First-principles data

Within HSE, ordered BeSiP₀.₅Sb₁.₅ (C2) (same cell size and shape as Be₂Si₂PAs₃) is found to have a theoretical minimum direct band gap of 0.801 eV.

Within DD-r2SCANH, orthorhombic O₄SnW (+1.5% biaxial strain in (001), no Poisson relaxation) is found to have a theoretical minimum direct band gap of 2.958 eV. When unstrained O4SnW (β (cubic), P213) is measured, the band gap is 2.7 eV (direct, approximate).

Within HSE, CdPb₄S₃Se₂ (I4/mmm) is found to have a theoretical minimum direct band gap of 1.021 eV and a median energy of optical transitions of 3.484 eV.

Within HSE, O₆SeTe (R3̄) (uniaxial strain ε = -1.2% along [0001]) is found to have a theoretical minimum direct band gap of 2.751 eV.

C₁₀H₁₄O₄Pt (P1̄) was studied in HISS, where its theoretical minimum direct band gap equals 4.163 eV.

ordered In₀.₂₅Ga₀.₂₅Al₀.₅N (C2/m) was studied in vdW-DF, where its theoretical minimum direct band gap equals 2.267 eV.

Within r²SCAN, ordered MgS₀.₅Se₀.₂₅Te₀.₂₅ (P4̄m2) is found to have a theoretical minimum direct band gap of 2.410 eV.

cubic Li₂S was studied in GW (G0W0@PBE), where its theoretical minimum direct band gap equals 6.132 eV.

The (101̄0) surface of B8 BaO (d_slab = 6.5 Å) was studied in HISS, where its theoretical minimum direct band gap equals 2.393 eV. In experiments on bulk BaO (NaCl type, Fm-3m), the smallest direct gap is 3.98 eV (single crystal, 2 K, direct gap at X point).

Within r2SCAN+D3(BJ)-ATM, the (112̄0) surface of CsLaTe₂ (R3̄m) (d_slab = 11.7 Å) is found to have a theoretical minimum direct band gap of 1.716 eV.

Al₂BaO₇Sb₂ (R32) (uniaxial strain ε = +1.2% along [112̄0]) was studied in HSE, where its theoretical minimum direct band gap equals 4.716 eV.

CsF₆V (F4̄3m) was studied in WC, where its theoretical minimum direct band gap equals 3.397 eV.

Within r2SCANh, NbRbSe₃ (Cmc2₁) (under biaxial strain of +1% in the (001) plane) is found to have a theoretical minimum direct band gap of 0.585 eV.

O₆Pb₂SnTi (Pmm2) was studied in HSE, where its theoretical minimum direct band gap equals 3.392 eV.

Within PBEsol0, beta-BeO is found to have a theoretical minimum direct band gap of 9.736 eV. Experimentally, BeO (P63mc) has a band gap of 10.6 eV.

Within r2SCAN+SOC, GePbSi₆ (Cm) (remark: doubtful: the gap is so narrow that the bands may be crossed or inverted) is found to have a theoretical minimum direct band gap of 0.479 eV.

Within DFT-LDA, alpha-CaF₂ (uniaxial strain ε = +0.75% along [110]) is found to have a theoretical minimum direct band gap of 7.197 eV. As measured, unstrained CaF2 (Fm-3m) has a smallest direct gap of 12.1 eV (far-UV reflectance).

Within HSE, wurtzite InSb (P6₃mc) (uniaxial strain ε = +2.4% along [0001]) is found to have a theoretical minimum direct band gap of 0.192 eV. Experiment gives unstrained InSb (zinc blende, F-43m) a band gap of 0.17 eV (300 K, FTIR transmittance).

The (110) surface of BMg₃N₃ (P4/mmm) (d_slab = 10.9 Å) was studied in HSE, where its theoretical minimum direct band gap equals 1.868 eV.

monoclinic AgCNS (+2.25% shear deformation between [100] and [010]) was studied in GGA-PBEsol (remark: doubtful: it relaxed to a cell whose proportions differ from the given one's by over 8%), where its theoretical minimum direct band gap equals 2.519 eV.

Sc₂Te₃ (R3̄c) was studied in DD-r2SCANH+SOC, where its theoretical minimum direct band gap equals 0.842 eV.

SrCuInSe3 (P21/m) was studied in GGA-PBEsol, where its theoretical minimum direct band gap equals 0.157 eV.

Within HSE12s, rhombohedral GaLaO₃ (+3.6% biaxial strain in (0001), no Poisson relaxation) is found to have a theoretical minimum direct band gap of 4.918 eV. When unstrained GaLaO3 (orthorhombic perovskite, Pnma) is measured, the band gap is 4.4 eV.

beta-MoSi₂ was studied in WC (remark: doubtful: the gap is so narrow that the bands may be crossed or inverted), where its theoretical minimum direct band gap equals 0.536 eV.